DFT results

crystal  symmetry  functional  result  measured
C15H14Br2O4  P-1  HSE06  calculated least direct gap 3.43 eV; calculated band gap with spin-orbit coupling 3.39 eV  -
C12H12ClNO3  P-1  HSE06  calculated least direct gap 3.51 eV; calculated band gap with spin-orbit coupling 3.51 eV  -
AgRhS2  P3m1  r²SCAN+rVV10  calculated least direct gap 1.03 eV  -
SrAu2SnS4  I222  r²SCAN+rVV10  calculated least direct gap 1.50 eV; calculated band gap with spin-orbit coupling 0.99 eV  -
calcium molybdate (CaMoO4)  P4/nbm  HSE06  calculated least direct gap 4.37 eV; calculated band gap with spin-orbit coupling 4.37 eV  CaMoO4 (I41/a): band gap = 4.76 eV (single crystal, optical absorption edge), band gap = 3.87 eV (powder, optical band gap)
Na6MnO4  P63mc  HSE06  calculated least direct gap 1.96 eV  -
LuMnF6  I4/mmm  r²SCAN+U  calculated least direct gap 1.47 eV  -
Na10EuSn12  I-43m  HSE06  calculated least direct gap 1.05 eV; calculated band gap with spin-orbit coupling 0.80 eV  -